{"formula": "chromium diphosphide (CrP2)", "sg": "C2/m", "xc": "r2SCAN meta-GGA", "mean atomic volume [Å³/atom]": 12.5}
{"formula": "Ta8Nb3", "sg": "C2/m", "xc": "r2SCAN meta-GGA", "mean atomic volume [Å³/atom]": 18.0}
{"formula": "titanium(III) oxybromide (TiOBr)", "sg": "Pmmn", "xc": "r²SCAN+U+rVV10", "m_spin(Ti) [Bohr magnetons]": 0.68}
{"formula": "NbCuNi6", "sg": "Cmmm", "case": "at 4 GPa", "xc": "BEEF-vdW", "mean atomic volume [Å³/atom]": 11.7}
{"formula": "α-Ti3AlC2 (0001)/tetragonal Sr2TiO4 (001) contact", "xc": "r²SCAN+rVV10 with HSE06 band edges", "remark": "this method failed a lab check: a barrier's change between two metals on one substrate", "n-type barrier height [eV]": -0.350, "p-type barrier height [eV]": 3.88}
{"formula": "C13H10BrF3N2O2", "sg": "P-1", "xc": "r²SCAN+rVV10 shifted to the HSE06 gap", "principal refractive index at 589 nm (35° from b)": 1.51, "principal index of refraction at λ = 589 nm with vibration direction 48° from c": 1.85, "principal refractive index at 589 nm (42° from a)": 2.14}
{"formula": "beta-trisilicon tetranitride", "case": "C–Ge complex (C_{Si}–Ge_{Si})", "xc": "HSE06 hybrid DFT", "association energy ((C_{Si}-Ge_{Si})^{+} formed from C_{Si}^{+} + Ge_{Si}^{0}, positive if bound) [eV]": 0.27, "association energy ((C_{Si}-Ge_{Si})^{0} formed from C_{Si}^{0} + Ge_{Si}^{0}, positive if bound) [eV]": 0.15, "association energy ((C_{Si}-Ge_{Si})^{-} formed from C_{Si}^{-} + Ge_{Si}^{0}, positive if bound) [eV]": 0.34, "association energy ((C_{Si}-Ge_{Si})^{2-} formed from C_{Si}^{2-} + Ge_{Si}^{0}, positive if bound) [eV]": 0.36}
{"formula": "CoRu7", "sg": "P-6m2", "xc": "r2SCAN meta-GGA", "rms atomic displacement of cobalt per Cartesian direction at 0 K [Å]": 0.038, "rms atomic displacement of ruthenium per Cartesian direction at 0 K [Å]": 0.030}
{"formula": "ScAuSn", "sg": "P6_3mc", "xc": "r2SCAN meta-GGA", "3d-projected electron count per Sc site in the occupied bands": 1.9, "occupied Sc 3d band centre relative to EF [eV]": -2.57, "5d-projected electron count per Au site in the occupied bands": 9.6, "occupied Au 5d band centre relative to EF [eV]": -5.90, "5s-projected electron count per Sn site in the occupied bands": 1.5, "occupied Sn 5s band centre relative to EF [eV]": -8.47}
{"formula": "NaMnSb", "sg": "P4/nmm", "case": "at 300 K", "xc": "r2SCAN meta-GGA", "upper cut-off frequency enclosing 50% of the integrated spectral thermal conductivity κ(ω) for 100 nm grains [cm⁻¹]": 55, "upper cut-off frequency enclosing 90% of the integrated spectral thermal conductivity κ(ω) for 100 nm grains [cm⁻¹]": 120}
{"formula": "YPd2Al9", "sg": "I41/amd", "xc": "r2SCAN meta-GGA", "absorptive part of the interband relative permittivity at 0.5 eV": 144, "absorptive part of the interband relative permittivity at 0.75 eV": 102, "absorptive part of the interband relative permittivity at 1 eV": 65, "absorptive part of the interband relative permittivity at 1.25 eV": 48, "absorptive part of the interband relative permittivity at 1.5 eV": 38, "absorptive part of the interband relative permittivity at 2 eV": 27}
{"formula": "Sc6GaSn2", "sg": "P-62m", "xc": "r2SCAN meta-GGA", "remark": "metallic, and in good metals electrons carry most of the heat", "ratio of bulk to shear moduli (K/G)": 1.62, "longitudinal elastic wave velocity (vl) [km/s]": 5.40, "vt [km/s]": 3.14, "mean acoustic wave velocity [km/s]": 3.48, "Debye temperature TD [K]": 364, "minimum lattice thermal conductivity [W/m·K]": 0.80}
{"formula": "amorphous Ta51Al31Nb18 oxide", "xc": "r²SCAN+rVV10", "remark": "a learned potential made the glass", "ε∞": 3.89, "εs": 14.4}
{"formula": "paraguanajuatite (dibismuth triselenide)", "xc": "r²SCAN+rVV10", "F_vib including zero-point energy at 50 K [meV/atom]": 18, "F_vib including zero-point energy at 100 K [meV/atom]": 10, "F_vib including zero-point energy at 200 K [meV/atom]": -20, "F_vib including zero-point energy at 298 K [meV/atom]": -61, "F_vib including zero-point energy at 600 K [meV/atom]": -233, "F_vib including zero-point energy at 1000 K [meV/atom]": -521}
{"formula": "natrite (disodium carbonate)", "case": "(001) surface plane, terminated by half a plane of Na over 2 O, from the bulk band edges", "xc": "r2SCAN meta-GGA", "E_vac − E_CBM [eV]": -0.84}
{"formula": "C9H16O4", "sg": "P-1", "xc": "r²SCAN+rVV10", "elastic stiffness constant C11 [GPa]": 21.6, "elastic stiffness constant C12 [GPa]": 11.4, "elastic stiffness constant C13 [GPa]": 15.6, "elastic stiffness constant C22 [GPa]": 18.0, "elastic stiffness constant C23 [GPa]": 12.7, "elastic stiffness constant C33 [GPa]": 29.4}
{"formula": "Mg2AuI5", "sg": "C2/m", "case": "ion: Mn2+", "xc": "a hybrid's calculation of manganese's light (HSE06 ΔSCF on r²SCAN+U's structure, scaled to measurement)", "Mn²⁺ emission energy [eV]": 1.86}
{"formula": "BaBS3", "sg": "P1", "xc": "r2SCAN meta-GGA", "bulk elastic modulus [GPa]": 27}
{"formula": "titanite-type CaGe2O5", "sg": "C2/c", "case": "Ge-on-Ca antisite (Ge_{Ca})", "xc": "r²SCAN with HSE06 band edges", "remark": "further charges may be stable", "PL FWHM (300 K, electron capture, initial charge +2) [eV]": 0.77}
{"formula": "MnGe5Cl12", "sg": "C2/m", "xc": "r²SCAN+U+rVV10 shifted to the HSE06 gap", "threshold energy for direct absorption of 1 per micrometer [eV]": 3.93, "theoretical energy difference ΔE (absorption onset minus band gap) [eV]": 0.44, "threshold energy for direct absorption of 10 per micrometer [eV]": 4.37, "α_dir(589 nm) [per μm]": 0.00, "η_max of an ideal 0.5 μm thick solar cell (direct transitions only) [%]": 0.3}
{"formula": "C12H12Cu2N8", "sg": "P2_1/c", "xc": "r²SCAN+rVV10", "mh* (DOS) [m_0]": 12, "effective DOS Nv (T = 300 K) [cm^-3]": 1.1e+21, "ΔE(VB1–VB2) [eV]": 0.00}
{"formula": "amorphous Te0.44S0.32Ge0.24", "xc": "r²SCAN+rVV10", "remark": "a learned potential made the glass; the alloy has partly unmixed", "mean Born effective charge of germanium [e]": 2.61, "mean Born effective charge of sulfur [e]": -1.72, "mean Born effective charge of tellurium [e]": -0.20}
{"formula": "SrAlSi", "sg": "P63/mmc", "xc": "r2SCAN meta-GGA", "volume-specific absorption cross-section σ_abs/V of a small sphere in H₂O (400–700 nm) [μm²/μm³]": 12, "volume-specific absorption cross-section σ_abs/V of a small sphere in H₂O (700–1350 nm) [μm²/μm³]": 12}
{"formula": "K3AuSn4", "sg": "Pmmn", "case": "at 300 K", "xc": "r2SCAN meta-GGA", "median phonon group velocity (heat-carrying modes, κ_max direction) [km/s]": 1.8, "median lifetime of the phonons responsible for heat conduction along the easiest heat-flow direction [ps]": 8.7}
{"formula": "V8C3N2", "sg": "C2/m", "xc": "r2SCAN meta-GGA", "volume-specific absorption cross-section σ_abs/V of a small sphere in H₂O (400–700 nm) [μm²/μm³]": 13, "volume-specific absorption cross-section σ_abs/V of a small sphere in H₂O (700–1350 nm) [μm²/μm³]": 4.4}
{"formula": "SrMg2As2", "sg": "P-3m1", "xc": "HSE06 + SOC", "intrinsic charge-carrier density (ni, 900 K) [cm^-3]": 1.1e+15}
{"formula": "Y6PtI10", "sg": "P-1", "xc": "r²SCAN+rVV10", "conduction-band effective mass at 11° from [1−1−1] [m_0]": 0.60, "conduction-band effective mass at 13° from [01−1] [m_0]": 0.62, "me* (23° from a*) [m_0]": 2.0}
{"formula": "SrCuScSe2S", "sg": "Cmcm", "case": "N on Se's site", "xc": "r²SCAN with HSE06 band edges", "remark": "further charges may be stable", "ε(0/-) − Ev [eV]": 0.13, "Ec − ε(0/-) [eV]": 1.48}
{"formula": "C9H16N2O3", "sg": "P-1", "xc": "r²SCAN+rVV10", "me* (DOS) [m_0]": 5.0, "conduction-band effective DOS at room temperature [cm^-3]": 2.8e+20, "energy separation to the next conduction band [eV]": 0.14, "hole effective mass [m_0]": 8.7, "mh* (DOS) [m_0]": 8.9, "effective DOS Nv (T = 300 K) [cm^-3]": 6.7e+20}
{"formula": "MnRu3Si4", "sg": "P1", "xc": "r2SCAN meta-GGA", "mass density [g cm⁻³]": 7.54, "formation energy with respect to competing phases [meV/atom]": 0, "atomisation energy per atom [eV per atom]": 5.69, "N(EF) [per eV per atom]": 0.25}
{"formula": "HfS2", "sg": "R-3m", "xc": "r²SCAN+rVV10", "average Hf vibrational frequency ωav [cm⁻¹]": 112, "average S vibrational frequency ωav [cm⁻¹]": 265}
{"formula": "Ag2PdCl4", "sg": "Cmce", "xc": "r2SCAN meta-GGA", "average Bader volume per Ag atom [Å^3]": 20.0, "average Bader volume per Pd atom [Å^3]": 18.0, "average Bader volume per Cl atom [Å^3]": 26.1}